Calculated properties

compound, space group, experimental value, functional, result
AgInB₂F₈, No. 147, -, r2SCAN, elastic constant (C11) 18.3 GPa; elastic constant (C12) 9.9 GPa; elastic constant (C13) 8.9 GPa; elastic constant (C33) 15.1 GPa; elastic constant (C44) 4.8 GPa; elastic constant (C14) 0.9 GPa
Ca3Ru2O7, Cmc21, "Debye temperature = 437 K (calorimetric, from the low-temperature T^3 heat capacity coefficient)", r2SCAN, mean phonon frequency 321 cm-1; Debye temperature of the mean phonon frequency 616 K; widest phonon gap 0 cm-1; zero point energy 59.7 meV/atom; isochoric specific heat at 298 K 0.555 J/(g K)